First-principles data

Sc8MgNi2 [C2/m, #12]
functional: DFT-r2SCAN
average QTAIM charge of Sc: 0.79 e
average QTAIM charge of Mg: -0.91 e
average QTAIM charge of Ni: -2.71 e

ThOTe [P4/nmm, #129]
functional: r2SCAN+rVV10
remark: no self-trapped carrier was found
EST(h⁺): 0.00 eV

HgF [I4/mmm], at 2 GPa
functional: rVV10
lowest zone-centre optic mode frequency (negative when imaginary): 44.28 1/cm

Ag6Zn6Sn [Immm, #71]
functional: DFT-r2SCAN
width of the photon-energy range with hyperbolic dispersion: 0.00 eV
mean ε2 over 800–2500 nm (interband only, no Drude term): 67

NiPtZn [C2/m, #12]
functional: DFT-r2SCAN
Fermi-level DOS including spin-orbit effects: 0.52 per eV per atom
cohesive energy per atom with spin-orbit coupling (SOC): 4.07 eV per atom

Y3GaS6 [Cmc2_1, #36]
functional: DFT-HSE06
calculated Eg^dir: 3.11 eV
experimental value: band gap = 2.88 eV (powder, optical absorption edge)

CdSe [Fm-3m]
functional: DFT-PBEsol
cell volume per atom: 22.3 Å^3/atom
experimental value: CdSe (P63mc): volume = 28.05 Å³/atom (diffraction)

Ca2TiO4 [Pnma, #62], electron transport
functional: r2SCAN + spin-orbit coupling
Seebeck coefficient (1e+18 cm⁻³ doping, 300 K): -506 μV/K
Seebeck coefficient (1e+19 cm⁻³ doping, 300 K): -310 μV/K
Seebeck coefficient (1e+20 cm⁻³ doping, 300 K): -134 μV/K
Seebeck coefficient (1e+21 cm⁻³ doping, 300 K): -34 μV/K